Crystal, Space group, Functional, Result, measured
R-3m RbTmS2(0001) on R-3m Bi2Se3(0001), -, r²SCAN+rVV10, work per unit area to separate the interface into two free surfaces 0.297 J/m^2; shortest distance across the interface 3.67 Å; interface dipole Δ -2.60 eV, -
rhombohedral LaMgGeBr, R-3m, r²SCAN+rVV10, effective mass of holes in the a–b plane 1.6 m0; hole effective mass along c 16 m0, -
AlB2-type TiB2, -, r²SCAN-L, volume per atom 8.5 Å3/atom, volume = 8.59 Å³/atom (diffraction)
MgBeSe2, I-42d, "an independent-particle absorption spectrum (r²SCAN, shifted to HSE06's gap)", V-number 21.1; static birefringence Δn (IPA) 0.009; spread in the absorption edge across light polarizations 0.06 eV; n(0) (IPA) 2.23; independent-particle electronic dielectric constant 4.95; calculated offset of the absorption edge above E_g 0.59 eV, -
tetragonal W2CoAg4Cu, P4/mmm, DFT-PBEsol, DOS near E_F (about ±0.2 eV) 1.158 states/eV per atom, -
orthorhombic Na2YbMoO4(PO4), Ibca, DFT (r2SCAN), magnitude of the Yb spin magnetic moment with spin-orbit coupling 0.88 μ_B; net μ_spin (SOC) 0.92 μB per formula unit, -
monoclinic Ba3IrCl2, C2/m, r²SCAN+rVV10, unscreened intraband plasma energy 1.17 eV; minimum unscreened ħω_p over polarizations 1.05 eV; lowest plasmon energy 10.17 eV; solar energy absorption of an opaque layer 74 %; visible light transmittance of a 10 nm film 55 %; width of the hyperbolic frequency range 0.06 eV, -
cubic Cu6CoO8, Fm-3m, r²SCAN+U, d(log moment)/d(log volume) 0.46, -